Calculated properties

r2SCAN meta-GGA gives Mg3Sb2 in P-3m1 (+2% uniaxial strain along [11-20], other dimensions held) a calculated lowest direct band-gap energy E_dir of 1.598 eV. As measured, unstrained SeZn (zincblende, F-43m) has a band gap of 2.7 eV (298 K). DFT (PBEsol) gives cubic SeZn (-2% [001] uniaxial strain) a calculated lowest direct band-gap energy E_dir of 1.185 eV. PBE+D3 gives ordered Ba0.5Sr0.5FCl in Imma (+1.5% [001] uniaxial strain) a calculated lowest direct band-gap energy E_dir of 5.639 eV. HSE06@PBE gives MgZnGe2O6 in R3 (+1.6% uniaxial strain along [0001], other dimensions held) a calculated lowest direct band-gap energy E_dir of 4.808 eV. DFT-LDA gives Al2SeS in R3m a calculated lowest direct band-gap energy E_dir of 2.322 eV. HSE06@PBE gives MoSeS in C2/m a calculated lowest direct band-gap energy E_dir of 1.788 eV. Experiment gives unstrained SZn (sphalerite, F-43m) a band gap of 3.6 eV (at Γ). GW (G0W0@PBE) gives zinc-blende SZn in F-43m ((001)-plane biaxial strain: -3%) a calculated lowest direct band-gap energy E_dir of 3.398 eV. PBE0@PBE predicts that a (001)-oriented film of AgCl (ca. 11 Å thick, outermost silver exchanged for potassium) has a calculated lowest direct band-gap energy E_dir of 5.515 eV. DFT (PBEsol) predicts that 2H-CuO2Y has a calculated lowest direct band-gap energy E_dir of 2.721 eV. Experimentally, LiO (P63/mmc) at ambient pressure has an optical gap of 3.0 eV (powder, 295 K, UV/Vis diffuse reflectance). DFT (PBEsol) gives Föppl-structure LiO (at a pressure of 6 GPa) a calculated lowest direct band-gap energy E_dir of 2.234 eV. DFT-LDA predicts that CdBeSeTe in P3m1 has a calculated lowest direct band-gap energy E_dir of 0.497 eV. DFT (PBE) gives Mg2O3Zn(010) surface in C2/m (film 4.5 angstroms in thickness) a calculated lowest direct band-gap energy E_dir of 0.942 eV.